Task: estimate the r²SCAN result for KCuF4 (P21/c, no. 14).
Answer: average volume per atom 13.6 Å3/atom

Q: What does r²SCAN give for TiWCuAl (F-43m, no. 216)?
A: The average volume per atom is 14.6 Å3/atom.

Task: estimate the GGA-PBE result for Ta6Os2PdSe (P4/nmm, no. 129).
Answer: average volume per atom 17.7 Å3/atom

Task: estimate the r²SCAN result for Ba3MgON2 (P4/mmm, no. 123).
Answer: average volume per atom 23.0 Å3/atom

Task: estimate the r²SCAN+rVV10 result for Th3Bi4 (I-43d, no. 220).
Answer: average volume per atom 31.7 Å3/atom

Q: What does vdW-DF2 give for AgAl3 (P-6m2, no. 187)?
A: The average volume per atom is 18.2 Å3/atom.

Q: What does GGA-PBE give for AlBP2 (R3m)?
A: The average volume per atom is 16.2 Å3/atom.

Q: What does GGA-PBEsol give for wurtzite GaN (P63mc) (-1% uniaxial strain along [0001])?
A: The average volume per atom is 11.3 Å3/atom.
In the lab, unstrained GaN (P63mc) shows a volume of 11.52 Å³/atom (diffraction).